Simulation summary

DFT-r2SCAN predicts that the W-Rh-Pt compound WRhPt4 (Pmmm) has a bulk modulus of 286 GPa.

rVV10 gives V3S2Se3Te (Cm) a volume of 20.8 Å³/atom.

r2SCAN+rVV10 with HSE06 band edges gives Cr(110) in contact with Pb-terminated PbTiO3(100) (remark: the interface didn't stay intact) an electron barrier of 0.49 eV.

DFT-r2SCAN gives the 121Sb nuclear gamma resonance (NGR) spectrum of iridium antimonide (IrSb3) (Im-3) an isomer shift against InSb (Sb) of -0.05 mm/s, a quadrupole coupling (Sb) of 7.38 mm/s, a field gradient Vzz (Sb) of -16.8 ×10²¹ V/m² and a field gradient's asymmetry (Sb) of 0.72.

DFT-r2SCAN gives the Sc-Rh-Pt compound ScRhPt2 (P4/mmm) a shear modulus of 109 GPa, a Young's modulus of 280 GPa, a Poisson ratio of 0.28, a density of 14.5 g/cm³, a hydrostatic bulk modulus of 216 GPa and a universal anisotropy index of 0.34.

DFT-r2SCAN predicts that Li3DyBi2S6 (C2/m) (remark: 4f levels left out) has an energy above hull of 2 meV/atom, a density of 5.19 g/cm³ and a formation energy with spin-orbit coupling of -1.221 eV/atom.

derived from G0W0 from HSE06 gives chalcopyrite-type ZnGeP2 a widening of HSE06's gap by G0W0 of 0.26 eV.

DFT-HSE06 gives Al5N3PAs (C2221) a computed band gap of 0.87 eV.

DFT-HSE06 predicts that CaV2O4 (C2221) has a sizes of the largest moments within atomic spheres (V) of 1.47 μB. In the lab, CaV2O4 (monoclinic distorted CaFe2O4-type, P21/c) shows an ordered moment of 0.97 μB (single crystal, for V, 6 K, single-crystal neutron diffraction).

DFT-HSE06 predicts that VW2Ge3Si3 (I4mm) (remark: doubtful: it includes the strain energy of another functional's geometry) has a formation energy of -0.18 eV/atom.

r2SCAN+rVV10 predicts that barium manganese sulfide (Ba2MnS4) (I4/mmm) has a states at the Fermi level of 0.63 per eV per atom.

DFT-r2SCAN gives hafnium palladium arsenide (HfPdAs) (P-62m) a permittivity at 633 nm (ε1) of 5.8 and a permittivity at 633 nm (ε2) of 15.

DFT (LDA) gives TaNaOCl4 (C2) a formation energy of -2.14 eV/atom.

DFT-r2SCAN gives the Sr-Ag-Al compound SrAgAl (P2_1/c) a formation energy of -0.28 eV/atom.

r2SCAN+rVV10 gives Ba2Sc2Sb2S (I4/mmm) (remark: metallic, and in good metals electrons carry most of the heat) a bulk over shear modulus of 1.76, a longitudinal sound speed of 3.97 km/s, a transverse sound speed of 2.26 km/s, a mean sound speed of 2.51 km/s, a Debye temperature of 240 K and a minimum lattice thermal conductivity of 0.49 W/(m K).

DFT-r2SCAN gives the Ta-Mo-Mn compound Ta6Mo5Mn (Immm) a resistivity times mean free path along worst axis of 16.6 ×10⁻¹⁶ Ω m².